DFT results

With r2SCAN+U ΔSCF, scaled to measurement, we obtain for K6Li4Ba5Mg5H30 (space group I-4) (remark: in a strongly distorted host) an estimated position of the lowest-energy 4f–5d absorption of trivalent cerium of 1.84 eV. Calculations on Y2Be2SiO7 (space group P21) with r2SCAN+U ΔSCF, scaled to measurement yield an estimated position of the lowest-energy 4f–5d absorption of trivalent cerium of 3.23 eV. Calculations on LaTlP2S6 (space group P2_1/c, no. 14) with PBEsol ΔSCF, scaled to measurement yield an estimated position of the lowest-energy 4f–5d absorption of trivalent cerium of 3.56 eV.